First-principles data

- YCo5P3 (Pnma): r2SCAN E_above_hull 0.0 meV per atom, cohesive energy (E_coh) 4.98 eV atom⁻¹, DOS at EF 0.38 per eV per atom, bare Sommerfeld coefficient 8.01 mJ/(mol K²), density ρ 7.29 g/cm^3
- amorphous Si72H22N6 at 1.981 g/cm³: r²SCAN+rVV10 (remark: a learned potential made the glass) S_vib(300 K) 2.06 k_B per atom, vibrational zero-point energy 97.0 meV per atom
- ilmenite-type MgGeO3 (R-3): r2SCAN average linear CTE at 300 K 6.854 ×10⁻⁶ K⁻¹, in-plane (⊥ c) coefficient of linear thermal expansion at 300 K 6.114 ×10⁻⁶ K⁻¹, c-axis coefficient of thermal expansion (CTE) at 300 K 8.335 ×10⁻⁶ K⁻¹, Grüneisen parameter at 300 K 1.296, CP(T = 300 K) 88.05 J/(mol K), third-law entropy at 298.15 K 67.40 J/(mol K); vs experiment: linear thermal expansion coefficient = 7.77 10⁻⁶/K (333 K, X-ray powder diffraction), linear thermal expansion coefficient = 6.84 10⁻⁶/K (in the basal plane, 315 K, X-ray powder diffraction); MgGeO3 (phase not stated): standard entropy = 70.5 J/(mol K) (298 K)
- Y2Pt3Si (R-3m): r2SCAN E_above_hull 109 meV per atom, cohesive energy (E_coh) 6.19 eV atom⁻¹, DOS at EF 0.34 per eV per atom, bare Sommerfeld coefficient 4.86 mJ/(mol K²), density ρ 12.17 g/cm^3, energy of formation including the spin-orbit interaction -1.179 eV atom⁻¹
- TmZn12 (I4/mmm): r2SCAN E_above_hull 0.0 meV per atom, DOS at EF 0.18 per eV per atom, bare Sommerfeld coefficient 5.5 mJ/(mol K²), density ρ 8.16 g/cm^3
- InAl3Sb4 (P-43m): r²SCAN+rVV10 isochoric heat capacity CV at T = 50 K 67.2 J/(mol K), isochoric heat capacity CV at T = 100 K 120.8 J/(mol K), isochoric heat capacity CV at T = 200 K 169.6 J/(mol K), isochoric heat capacity CV at T = 298 K 184.8 J/(mol K), isochoric heat capacity CV at T = 600 K 195.2 J/(mol K), isochoric heat capacity CV at T = 1000 K 198.4 J/(mol K)
- WMnFeAl (F-43m), +1% biaxial strain parallel to (001): PBEsol+DMFT γ 1.528 mJ/(mol K²)
- La4Ir2In5 (P2/m): r2SCAN E_above_hull 71 meV per atom, cohesive energy (E_coh) 4.49 eV atom⁻¹, DOS at EF 0.59 per eV per atom, bare Sommerfeld coefficient 15.2 mJ/(mol K²), density ρ 8.35 g/cm^3, energy of formation including the spin-orbit interaction -0.662 eV atom⁻¹
- CsSr2Cl5 (Immm): r²SCAN+rVV10 S_vib(50 K) 52.8 J/(mol K), S_vib(100 K) 135.2 J/(mol K), S_vib(200 K) 252.0 J/(mol K), S_vib(298 K) 327.2 J/(mol K), S_vib(600 K) 464.0 J/(mol K), S_vib(1000 K) 565.6 J/(mol K)
- K3GdV2O8 (P21/m): r2SCAN S_vib(50 K) 38 J/(mol K), S_vib(100 K) 118 J/(mol K), S_vib(200 K) 255 J/(mol K), S_vib(298 K) 357 J/(mol K), S_vib(600 K) 568 J/(mol K), S_vib(1000 K) 738 J/(mol K)
- Sc2Ni3Ge4 (Cmce): r²SCAN+DMFT at 600 K with a fixed double counting magnetic-ion PDOS normalized to the total DOS at the poorer DMFT gap edge (0 when the gap is absent or determined by a wide band) 0.00 %, electronic heat capacity coefficient by DMFT 10.71 mJ/(mol K²)
- Y2FeGa6, (111) film, thickness: approx. 15 Å, indexing: ordered cell, substitution: Zn for outermost Ga: PBEsol+DMFT γ 31.671 mJ/(mol K²)
- La4RhAl12 (Im-3m): r2SCAN E_above_hull 84 meV per atom, cohesive energy (E_coh) 4.28 eV atom⁻¹, DOS at EF 0.32 per eV per atom, bare Sommerfeld coefficient 12.9 mJ/(mol K²), density ρ 4.61 g/cm^3
- Pd4Au (Immm): PBEsol+DMFT γ 21.825 mJ/(mol K²)
- amorphous SnO2-SiO2-In2O3 (25.7 mol% SiO2 and 11.7 mol% In2O3, balance SnO2): r²SCAN+rVV10 (remark: a learned potential made the glass) S_vib(300 K) 2.27 k_B per atom, vibrational zero-point energy 75.7 meV per atom
- Y3Mg3CuAgGa (P-6): r2SCAN E_above_hull 13 meV per atom, cohesive energy (E_coh) 3.37 eV atom⁻¹, DOS at EF 0.69 per eV per atom, bare Sommerfeld coefficient 14.67 mJ/(mol K²), density ρ 4.77 g/cm^3